DFT results

Calculations on Pd3Se4 (space group Fd-3m) with DFT (r2SCAN) yield a L* (CIELAB colour) of 81, a CIELAB red-green coordinate a* of 3, a colour coordinate b* of 5 and a C* of 6.

With DFT (r2SCAN), we obtain for monoclinic CsCr5S8 (space group C2/m, monoclinic) (at 0.5 GPa) an a-axis lattice constant of 18.04 angstrom, a b-axis length of 3.509 angstrom, a lattice parameter c of 8.816 angstrom, a density of 4.000 g/cm³, a mean nearest-neighbour (NN) spacing of 2.450 angstrom and a d_avg (S site to first-shell neighbours) of 2.426 angstrom. Experimentally, CsCr5S8 (C2/m) has a = 17.915, b = 3.464, c = 8.732 Å (diffraction, on the paper's own axes).

Calculations on monoclinic KBiP2S6 (space group P21, monoclinic) with r2SCAN with spin–orbit coupling yield a spin splitting of the valence band of 3 meV, an α (VB spin splitting) of 0.08 eV Å and a SOC-induced conduction-band spin splitting of 130 meV.

With HSE06 with spin–orbit coupling, we obtain for mobile holes (h⁺) in monoclinic Hg2Cr2O8·H2O (space group C2/c, monoclinic) a maximum PF/τ at 300 K of 8.9 ×10¹⁰ W/(m K² s), a maximum PF/τ at 600 K of 11 ×10¹⁰ W/(m K² s) and a maximum PF/τ at 900 K of 11 ×10¹⁰ W/(m K² s).

Calculations on a (11-20)-cut slab of HgZnS2 (about 8 Å thick (on the ordered crystal's own axes), with Se for the outermost S) with HSEsol yield a calculated band gap of 2.29 eV.

Calculations on orthorhombic CaMoO4 (space group Cmcm, orthorhombic) with DFT-PBEsol yield a density of 3.829 g/cm³, a mean nearest-neighbour (NN) spacing of 1.860 angstrom, an a-axis lattice constant of 7.330 angstrom, a b-axis length of 6.494 angstrom, a lattice parameter c of 7.290 angstrom and an average of the 8 shortest interatomic distances from the Ca site of 2.492 angstrom. When CaMoO4 (tetragonal, I41/a) is measured, the density is 4.255 g/cm³ (X-ray density).

Calculations on orthorhombic SnPb3S3Se (space group Pmmm, orthorhombic) with DFT (r2SCAN) (remark: without LO-TO splitting) yield a highest phonon wavenumber at q = 0 (without LO–TO splitting) of 204 cm-1.

Calculations on tetragonal Sr2Pd3CuSb4 (space group P-4m2, tetragonal) with DFT (r2SCAN) yield an orbital-resolved DOS at EF for Sr 4d (eV⁻¹ per Sr atom) of 0.27, an orbital-resolved DOS at EF for Pd 4d (eV⁻¹ per Pd atom) of 0.27, an orbital-resolved DOS at EF for Cu 3d (eV⁻¹ per Cu atom) of 0.13, an orbital-resolved DOS at EF for Sb 5s (eV⁻¹ per Sb atom) of 0.046 and an orbital-resolved DOS at EF for Sb 5p (eV⁻¹ per Sb atom) of 0.46.

With r2SCAN+rVV10, we obtain for Am3Bi (space group P63/mmc) a V/N of 30.2 A^3/atom.

With r2SCAN+rVV10 with HSE06 band edges, we obtain for the Hg_{Cd} defect in tetragonal MgHgCd2S4 (space group I-42m, tetragonal) (in the growth that favours it most) a formation energy for EF in the middle of the band gap of 0.10 eV.

Calculations on rhombohedral Ga3VO6 (space group R3, rhombohedral) with r2SCAN+U yield a largest site-resolved magnetic moment of 1.53 μB, a μ0M of 0.00 T and an energy of the lowest non-ferromagnetic order relative to the ferromagnetic state of -3 meV per magnetic atom.

With r2SCAN+rVV10 with HSE06 band edges, we obtain for the Y (0001)/1L GaSe contact (remark: the sheet didn't stay whole; this method failed a lab check: a barrier's change between two contacts, against spectra) a Schottky barrier to the conduction band of 1.946 eV and a Schottky barrier to the valence band of 1.042 eV.

With DFT (r2SCAN), we obtain for monoclinic B3AsO6 (space group C2, monoclinic) an effective mass of electrons of 1.40 mₑ.

Calculations on C7H5NO5 (space group P-1) (-1.6% biaxial strain in the (100) plane) with PET-OMat-S+D3(BJ) (machine-learned potential) yield a strain energy Es of 0.526 meV/atom and an average of the two in-plane principal stresses (tension taken as positive) of -0.484 GPa.

With r2SCAN+rVV10, we obtain for melt-quenched amorphous S0.32As0.3Te0.26Ge0.12 (remark: a learned potential made the glass; its conductivities tend to be high) a minimum thermal conductivity at 300 K (Cahill-Pohl model) of 0.30 W/(m·K), a Cahill minimum lattice thermal conductivity κ_min at high temperature of 0.31 W/(m·K), a longitudinal sound velocity of 2.50 km s⁻¹ and a transverse acoustic velocity of 1.37 km s⁻¹.

With optB86b-vdW, we obtain for tetragonal Fe4Ir2GaSi (space group P-4m2, tetragonal) (remark: doubtful: it includes the strain energy of another functional's geometry) a formation energy of -0.27 eV per atom.

Calculations on the YPd3 (100) (Pm-3m)/CaHI (001) (P4/nmm) contact with r2SCAN+rVV10 with HSE06 band edges (remark: this method failed a lab check: a barrier's change between two metals on one substrate) yield a Schottky barrier to the conduction band of 1.25 eV and a Schottky barrier to the valence band of 2.66 eV.

Calculations on the tetragonal CuHg2AlS4(102) surface (space group I-4, tetragonal) with DFT (r2SCAN) yield a surface energy of 0.44 J m⁻².

With DFT (r2SCAN), we obtain for Sr2MgIn3Sn4 (space group P-4m2) a modulus of rigidity of 5.6 GPa, a Young's modulus (Y) of 16.2 GPa, a transverse contraction ratio of 0.44, a density of 5.59 g/cm³, a bulk modulus −V(∂P/∂V) of 41.5 GPa and a universal anisotropy index A^U of 1.7.

Calculations on monoclinic La2MgNbO6 (space group P21/c, monoclinic) with r2SCAN shifted to the HSE06 gap yield a calculated excess of the optical onset over the energy gap of 0.06 eV, a direct absorption edge (α = 10 μm⁻¹) of 1.89 eV, a direct absorption coefficient at 589 nm of 12 per μm and an ideal PCE at 0.5 μm absorber thickness (direct transitions only) of 19.1 %.

Calculations on tetragonal La2Pd3Ge4Si (space group P-4m2, tetragonal) with DFT (r2SCAN) yield a Fermi-level density of states of 0.38 per eV per atom.

Calculations on MoSTe on WSTe with r2SCAN+rVV10 yield an interlayer binding energy of 18.14 meV/Å^2, an interlayer separation of 3.957 angstrom and a potential step due to the interface dipole of 0.009 eV.

Calculations on tetragonal VCr3Ir12 (space group P4/mmm, tetragonal) with r2SCAN with spin–orbit coupling yield a spin part of the magnetisation of 0.23 T.

With DFT (r2SCAN), we obtain for trigonal CsRe(PO4)2 (space group P-3, trigonal) a calculated smallest direct gap of 0.55 eV and a calculated Eg^SOC of 0.39 eV.